Calculated properties

[PET-OMat-S (machine-learned potential)] CaY5Se6 (C2/m): Voigt–Reuss–Hill shear modulus = 25.69 GPa, Young's modulus E in the Hill approximation = 68.69 GPa, Poisson's ratio from the Hill-averaged bulk and shear moduli = 0.337, longitudinal sound velocity vl (polycrystalline) = 4.371 km/s, isotropic aggregate VS = 2.167 km/s, Debye temperature (elastic) = 250.2 K
[PBEsol] Na2Te (P4/nmm): mean atomic volume = 29.4 Å^3/atom; vs expt.: Na2Te (Fm-3m): volume = 32.60 Å³/atom (diffraction)
[r2SCAN] tetragonal ZrCaO3 (I4/mcm): Zr 4d electron count per atom (filled states) = 1.8, centroid of the occupied Zr 4d PDOS (E_VBM = 0) = -2.89 eV, O 2p electron count per atom (filled states) = 5.1, centroid of the occupied O 2p PDOS (E_VBM = 0) = -1.76 eV
[RS-DDH] rhombohedral Li5HF4 (R-3m), biaxially strained by +1% in the (0001) plane: calculated band gap = 8.68 eV
[r2SCAN+U] monoclinic Al3FeSr2O8 (P2_1): ΔEf = -3.07 eV/atom
[r2SCAN with spin–orbit coupling] tetragonal In2BaTe4 (P4/nbm): band gap Eg including spin-orbit coupling (r2SCAN) = 0.98 eV
[r2SCAN] Sc6C2S (P-31m): average QTAIM charge of Sc = 1.08 e, average QTAIM charge of C = -2.37 e, average QTAIM charge of S = -1.76 e
[r2SCAN+U shifted to the HSE06 gap] RbFe3(CO3)4 (C2): n(0) = 1.91, electronic contribution to the dielectric constant = 3.64, index of refraction at 589 nm = 1.84, zero-frequency electronic birefringence Δn(0) = 0.214, refractive-index anisotropy at 589 nm = 0.245, photon energy hν at the 1 per micron onset of direct absorption = 0.91 eV